r2SCAN meta-GGA predicts that Y2Ni4AuGe3 (P-4m2) has a Ni–Ge nearest-neighbor distance of 2.28 angstrom, a Ni–Au nearest-neighbor distance of 2.47 angstrom and an Y–Ni nearest-neighbor distance of 3.07 angstrom. r2SCAN meta-GGA predicts that the K(111) surface (#194) has a surface energy σ of 0.12 J/m2. As measured, K (Im-3m) has a mean surface energy of 0.12 J/m². r2SCAN meta-GGA predicts that GaAgGe2Se6 (#9) has a density ρ of 4.85 g cm⁻³, an energy relative to the most stable decomposition products of 11 meV/atom and an energy of cohesion of 3.26 eV per atom. In the lab, GaAgGe2Se6 (orthorhombic γ-phase, Fdd2) shows a density of 4.9592 g/cm³ (calculated from X-ray cell). DFT-LDA predicts that ZnHgSe2 (Cm) has a mean atomic volume of 24.8 A^3/atom. r2SCAN meta-GGA gives a random alloy of Zr5Ge0.75Sb2.25 (P63/mcm) a ΔE_mix of 3.9 meV/atom, a regular-solution coefficient of the mixing energy of 0.055 eV per shared site, a total spin moment per atom of 0.01 μB per atom, a density ρ of 7.44 g cm⁻³ and a relative excess volume V^E/V_Vegard of 0.1 %. optB86b-vdW gives Co7Ru5 (#156) a magnetization M of 0.82 μB per atom. r2SCAN+rVV10 predicts that a random alloy of Sn0.952Mo0.048S2 (P-3m1) has a mean Sn–S NN distance of 2.57 angstrom and a mean Mo–S NN distance of 2.47 angstrom. r2SCAN meta-GGA gives Ag3Ni2La (#191) a magnitude of the Ni quadrupole coupling constant of 4.36 MHz, a highest pure quadrupole resonance frequency of nickel of 2.18 MHz, an electric field gradient V_zz at Ag of 9.75 ×10²¹ V/m² and a (V_xx − V_yy)/V_zz at the Ag site of 0.71. r2SCAN + SOC gives Pt2PdMgO6 (#65) (remark: The undoped crystal's own electrons and holes change the coefficient by 10 μV/K or more up to 10¹⁹ per cm³ at 900 K, and the second set's often at heavier doping and lower temperature too. Those values hang on the gap, and on giving electrons and holes the same relaxation time. r2SCAN usually makes a gap too narrow. HSE06 gives these bands a gap of 2.18 eV) a ratio of a-axis electrical conductivity to relaxation time at 600 K without doping of 0.00028 ×10¹⁸ per Ω m s, a ratio of a-axis electrical conductivity to relaxation time at 900 K without doping of 0.0092 ×10¹⁸ per Ω m s, a conductivity-to-relaxation-time ratio (undoped, b direction, 600 K) of 0.00034 ×10¹⁸ per Ω m s, a conductivity-to-relaxation-time ratio (undoped, b direction, 900 K) of 0.014 ×10¹⁸ per Ω m s, an intrinsic electrical conductivity in the c direction divided by the relaxation time at 600 K of 0.0026 ×10¹⁸ per Ω m s and an intrinsic electrical conductivity in the c direction divided by the relaxation time at 900 K of 0.11 ×10¹⁸ per Ω m s. r2SCAN meta-GGA gives Al2CoSc6 (#189) an electric field gradient V_zz at Co of 9.11 ×10²¹ V/m², a (V_xx − V_yy)/V_zz at the Co site of 0.00, a magnitude of the Co quadrupole coupling constant of 92.5 MHz, a highest pure quadrupole resonance frequency of cobalt of 19.8 MHz, an electric field gradient V_zz at Al of 3.40 ×10²¹ V/m² and a (V_xx − V_yy)/V_zz at the Al site of 0.00. r2SCAN+rVV10 predicts that ordered Cd0.5Zn0.5SnAs2 (#82) (600 K) has a 50% thermal conductivity accumulation frequency of 32 1/cm and a 90% thermal conductivity accumulation frequency of 83 1/cm. r2SCAN meta-GGA gives Al3Cu2NiZrY2 (#38) an unscreened Drude plasma energy of 3.33 eV, a lowest of the three principal unscreened plasma energies of 2.80 eV, a first (lowest) plasmon energy of 14.83 eV, a solar absorptance at zero transmittance of 44 %, a daylight transmittance of a 10 nm film of 25 % and a hyperbolic bandwidth of 0.00 eV. r2SCAN+rVV10 gives Cs3LiMg2Cl8 (P-3m1) an electron effective mass in the ab plane of 0.44 m₀ and an electron effective mass along [001] of 0.45 m₀. r2SCAN meta-GGA gives NbRuGaO6 (#14) a magnetization M of 0.00 μB per atom. rVV10 predicts that Nb3CuO8 (#14) has a formation energy of -2.55 eV per atom. r2SCAN meta-GGA predicts that SnCo6La12 (#204) has a magnetization M of 0.03 μB per atom. r2SCAN meta-GGA predicts that CsH3P2O6 (#2) has a bulk modulus divided by modulus of rigidity of 2.18, a longitudinal wave speed c_L of 3.39 km/s, a v_t of 1.81 km/s, a v_m of 2.02 km/s, a Debye temperature (Θ_D) of 248 K and a minimum lattice contribution to the thermal conductivity of 0.66 W/m·K. r2SCAN+rVV10 predicts that Li2Mg[B6O7(OH)6]2·2H2O (P-1) has a calculated minimum direct energy gap of 6.65 eV. PBEsol + SOC predicts that L10 ZnPt (#123) has a Drude plasma frequency of 7.1 eV, a ⟨v_F²⟩^(1/2) of 1.10 ×10⁶ m/s, a logarithmic moment ω_ln of the Eliashberg function of 12 meV, a ħω̄_2 of 15 meV, a product λ⟨ω²⟩ of electron-phonon coupling strength and mean-square phonon energy of 33 meV² and a phonon energy at which the cumulative electron-phonon coupling λ(ω) reaches half its total of 12 meV. r2SCAN meta-GGA predicts that Sr3LaNb3O12 (R3) (remark: signs depend on the cell's orientation) has a piezoelectric coefficient d11 of -4.0 pC/N, a piezoelectric coefficient d14 of 5.4 pC/N, a piezoelectric coefficient d15 of 14.8 pC/N, a piezoelectric coefficient d22 of 4.0 pC/N, a piezoelectric coefficient d31 of 0.0 pC/N and a piezoelectric coefficient d33 of 2.1 pC/N. r2SCAN+rVV10 predicts that Bi2Pt (#157) has a mean atomic volume of 26.0 A^3/atom. When Bi2Pt (Pa-3) is measured, the volume is 25.08 Å³/atom (diffraction). r2SCAN+rVV10 predicts that Ga2TeSe2 (#9) has an occupied Te 5p band centre relative to the VBM of -2.70 eV, a number of electrons in occupied 4p states per Se atom of 4.4 and an occupied Se 4p band centre relative to the VBM of -2.67 eV. r2SCAN meta-GGA gives Sc3CuZn3Si2 (P-62m) a bulk modulus B_0 of 107 GPa. HSE06 + SOC gives negative charge carriers (e⁻) in ordered HgTe0.8Se0.2 (#160) a Seebeck coefficient at 600 K and a carrier concentration of 1e+18 cm⁻³ of -53 uV/K, a Seebeck coefficient at 600 K and a carrier concentration of 1e+19 cm⁻³ of -98 uV/K and a Seebeck coefficient at 600 K and a carrier concentration of 1e+20 cm⁻³ of -43 uV/K.